DFT results

crystal	symmetry	functional	mean linear thermal expansion coefficient at 300 K [10⁻⁶/K]	mean Grüneisen parameter at 300 K	heat capacity at constant pressure at 300 K [J/(mol K)]	entropy at 298.15 K [J/(mol K)]	expt.
ordered YTlTe1.5S0.5	Cm	PBEsol	17.92	1.492	99.48	189.12	-
antiperovskite Ca3NBi	-	PET-OMAD-S (machine-learned potential)	15.60	1.615	116.70	160.60	-
cubic SrF2	Fm-3m	r²SCAN	16.32	1.601	69.24	80.19	linear thermal expansion coefficient = 18.4 10⁻⁶/K (293 K), Grüneisen parameter = 1.62 (fluorite, thermal expansion data), heat capacity = 69.9 J/(mol K) (295 K), standard entropy = 82.1 J/(mol K) (298 K)
NaCl-type YP	-	PET-OMAD-S (machine-learned potential)	10.58	1.698	46.44	56.38	-
ZnAl2Se4	I-4	PET-OMAD-S (machine-learned potential)	9.085	0.697	160.72	231.49	-
perovskite KZnF3	Pm-3m	PET-OMAD-S (machine-learned potential)	15.79	1.296	115.35	151.90	linear thermal expansion coefficient = 15 10⁻⁶/K (295 K, X-ray diffraction)
CaO2	C2/c	PET-OMAD-S (machine-learned potential)	13.40	1.410	61.53	61.65	-
antiperovskite La3InN	Pm-3m	PBEsol	8.366	1.173	121.80	207.35	-
ordered In0.25Ga0.75S	Pm	PET-OMAD-S (machine-learned potential)	-2.533	-0.066	45.48	62.34	-
Ba2Ge	Fm-3m	PBEsol	17.21	1.169	75.24	155.73	-
Ag2AlBSe4	I-4	PET-OMAD-S (machine-learned potential)	10.55	1.250	181.12	279.92	-
YVO4	I41/amd	PBEsol	3.817	0.665	111.78	115.50	linear thermal expansion coefficient = 7.3 10⁻⁶/K, heat capacity = 104 J/(mol K) (single crystal, 300 K)
Li9BiSb2	Immm	PET-OMAD-S (machine-learned potential)	37.40	1.664	280.1	345.5	-
Mo6SnPt	Pm-3	PBEsol	5.933	1.899	188.48	244.40	-
Ti2IrRhSb2	P-4m2	r²SCAN	6.750	1.646	140.70	183.90	-
B2 MgLa	Pm-3m	PBEsol	12.99	1.051	49.98	82.54	standard entropy = 22.35 cal/(mol K) (298 K)